Crystal	Space group	experimental value	Theory	Remark	Pugh's ratio B/G	Longitudinal speed of sound [km s⁻¹]	Transverse wave speed c_T [km s⁻¹]	Mean sound velocity v_m [km s⁻¹]	Debye temperature θ_D [K]	κ_ph,min [W m-1 K-1]
ZnNiVO4	C2221	-	r2SCAN+U	-	2.78	7.08	3.49	3.92	535	1.6
ScZr2ZnO	P4/mmm	-	r2SCAN	metallic, and in good metals electrons carry most of the heat	3.68	5.41	2.42	2.73	317	0.87
Ca6Mg5Zn	Cmmm	-	r2SCAN	metallic, and in good metals electrons carry most of the heat	1.64	5.03	2.92	3.24	310	0.62
Sc4CuGa3	R-3m	-	r2SCAN	metallic, and in good metals electrons carry most of the heat	2.10	5.28	2.85	3.18	359	0.88
Pt2TiS6	C2/m	-	r2SCAN+rVV10	-	1.87	3.47	1.94	2.16	238	0.56
NaCl-type neodymium bismuthide	-	-	r2SCAN+rVV10	metallic, and in good metals electrons carry most of the heat	1.67	3.44	1.99	2.21	203	0.39
CaHo2S4	Pnma	-	r2SCAN	-	1.98	4.77	2.62	2.92	304	0.68
LaFeCN	P4/nmm	-	r2SCAN	metallic, and in good metals electrons carry most of the heat	2.02	6.13	3.35	3.73	477	1.3
Li3TaO4	P2/c	-	r2SCAN	-	1.58	5.60	3.28	3.64	515	1.5
MgBeS2	I-42d	-	r2SCAN	-	2.11	7.46	4.02	4.49	508	1.2
Ag3CrO4F	P-43m	-	r2SCAN	-	12.2	3.77	1.03	1.17	144	0.55
Na5MnO4	Pmn21	-	r2SCAN+U	-	1.92	5.88	3.26	3.63	456	1.2
CuAlCOCl4	P-1	-	r2SCAN+rVV10	-	2.58	2.79	1.41	1.58	166	0.39
Sr4Ir2Ga3	C2/m	-	r2SCAN	metallic, and in good metals electrons carry most of the heat	1.81	3.42	1.93	2.15	214	0.45
SrRh3B2	P6/mmm	-	r2SCAN	metallic, and in good metals electrons carry most of the heat	1.84	6.29	3.53	3.93	492	1.3
ZrOs2	P63/mmc	Debye temperature 346 K (polycrystal, calorimetric, low-temperature heat capacity)	r2SCAN	metallic, and in good metals electrons carry most of the heat	2.87	5.13	2.50	2.81	327	0.86
Hf2ZnGa3	Cmmm	-	r2SCAN	metallic, and in good metals electrons carry most of the heat	1.55	4.60	2.71	3.00	348	0.84
Ni21In2P6	Fm-3m	-	r2SCAN	metallic, and in good metals electrons carry most of the heat	3.36	5.88	2.71	3.06	403	1.2
La2Ir4GeP3	P-4m2	-	r2SCAN	metallic, and in good metals electrons carry most of the heat	2.41	4.94	2.55	2.86	329	0.83
Na4Mg3H10	I4/mmm	-	r2SCAN	-	1.27	7.11	4.41	4.86	639	1.7
Zr2RhAu	Amm2	-	r2SCAN	metallic, and in good metals electrons carry most of the heat	3.51	4.55	2.07	2.33	259	0.67
Cr(PO4)F	C2/c	-	r2SCAN+U	-	2.17	6.31	3.37	3.77	494	1.4
ZrTa2B4	Immm	-	r2SCAN	metallic, and in good metals electrons carry most of the heat	1.21	7.32	4.59	5.05	681	1.9
Ir3ZnB2	Pmma	-	r2SCAN	metallic, and in good metals electrons carry most of the heat	2.48	4.95	2.53	2.84	371	1.1
ThNbN3	Cmcm	-	r2SCAN	-	2.53	5.73	2.92	3.27	395	1.1
MnSiTe3	R-3	-	r2SCAN+rVV10	metallic, and in good metals electrons carry most of the heat	2.16	2.96	1.58	1.77	173	0.37
LaCuSe2	P21/c	-	r2SCAN+rVV10	-	2.65	4.07	2.04	2.29	238	0.55
CaScMg6	P4/mmm	-	r2SCAN	metallic, and in good metals electrons carry most of the heat	1.92	5.71	3.17	3.53	360	0.79
LiSbO3 (lithium antimonate)	Pnna	-	r2SCAN	-	1.64	6.23	3.62	4.01	540	1.5
ErWB4	Pbam	-	r2SCAN	-	1.13	6.99	4.46	4.90	668	1.9
TaNbCAs	P63mc	-	r2SCAN	metallic, and in good metals electrons carry most of the heat	1.66	6.20	3.59	3.98	488	1.3
Sr2YNi2AlO7	Ima2	-	r2SCAN+U	-	2.14	6.11	3.28	3.66	466	1.3